Calculated properties

In experiments on Sr2Al6O11 (Pnnm), the volume is 11.84 Å³/atom (diffraction). With DFT-r2SCAN, we obtain for Sr₂Al₆O₁₁ in Pnnm a volume of 12 Å3/atom.
With DFT-r2SCAN, we obtain for BaSbAs in Amm2 (at 3 GPa) a volume of 31 Å3/atom.